First-principles data

Q: What does DFT (r2SCAN) give for CaPbTeS (space group P4/mmm)?
A: The length of lattice vector a is 4.370 Å, the c is 6.235 Å, the ρ$_{calc}$ is 5.674 g/cm3, the avg. NN distance r$_{NN}$ is 3.090 Å, the mean Te–neighbor distance (6 nearest neighbors) is 3.099 Å and the mean S–neighbor distance (6 nearest neighbors) is 3.099 Å.

Q: What does r²SCAN+rVV10 give for mercury(II) cyanamide (HgCN$_{2}$) (space group P2$_{1}$/c)?
A: The length of lattice vector a is 5.472 Å, the lattice constant b is 7.032 Å, the c is 6.705 Å, the ρ$_{calc}$ is 6.632 g/cm3, the avg. NN distance r$_{NN}$ is 1.442 Å and the conventional unit cell angle β is 110.9 degrees.
Experiment gives HgCN2 (P21/c) a = 5.552 Å (diffraction by Liu et al., on the paper's own axes).

Task: estimate the DFT (PBEsol) result for Co incorporated on the Cu sublattice (4-fold site) in Cu$_{3}$Mn$_{3}$Se$_{8}$ (space group R$\bar{3}$m) (1-in-6 replacement) (remark: doubtful).
Answer: length of lattice vector a 7.046 Å, c 17.90 Å, average nearest-neighbor distance at the 4-coordinate dopant site 2.260 Å and change in cell volume per atom -0.971 %

Task: estimate the DFT (PBEsol) result for ThCr2Ge2 (space group I4/mmm) (at 7.5 GPa).
Answer: length of lattice vector a 4.011 Å, c 10.46 Å, ρ$_{calc}$ 9.501 g/cm3 and avg. NN distance r$_{NN}$ 2.561 Å
Measurements on ThCr2Ge2 (ThCr2Si2 type, I4/mmm) at ambient pressure find a = 4.11, c = 10.83 Å.